Calculated properties

tetragonal TiZnGa2 [P4/mmm, no. 123], pH: 7 | a Pourbaix diagram (r2SCAN, with tabulated energies of ions and oxides) | Pourbaix decomposition energy at pH 7 and 1.23 V: 5.41 eV/atom | fraction of non-O, non-H atoms dissolved or released as gas at pH 7 and 1.23 V: 0.00 % | volume ratio of oxygen-containing solid products to the parent phase at pH 7 and 1.23 V: 1.7
tetragonal FeCo4 [I4/m, no. 87], pH: 7 | a Pourbaix diagram (r2SCAN, with tabulated energies of ions and oxides) | Pourbaix decomposition energy at pH 7 and 1.23 V: 2.91 eV/atom | fraction of non-O, non-H atoms dissolved or released as gas at pH 7 and 1.23 V: 0.00 % | volume ratio of oxygen-containing solid products to the parent phase at pH 7 and 1.23 V: 2.6